{"formula": "NbSeSI2", "sg": "P-1, No. 2", "case": "ultrathin sheet, 1-layer", "xc": "HSE06+D3", "energy of cleavage [J/m^2]": 0.18}
{"formula": "Mn2NbHf", "sg": "P4/mmm, No. 123", "xc": "r²SCAN", "volume-specific absorption cross-section σ_abs/V of a small sphere in H₂O (400–700 nm) [μm²/μm³]": 11, "volume-specific absorption cross-section σ_abs/V of a small sphere in H₂O (700–1350 nm) [μm²/μm³]": 3.5}
{"formula": "rhombohedral bismuth(III) selenide", "sg": "R-3m, No. 166", "case": "-3% axial strain in the [0001] direction", "xc": "HSEsol", "calculated electronic band gap [eV]": 0.55, "lab value": "unstrained Bi2Se3 (trigonal layered, R-3m): band gap 0.2 eV (optical measurement)"}
{"formula": "CuCrS2", "sg": "R3m", "case": "(11-20) surface, 6.9 Å film", "xc": "WC", "remark": "doubtful: it includes the strain energy of another functional's geometry", "surface energy γ [J/m^2]": 0.84}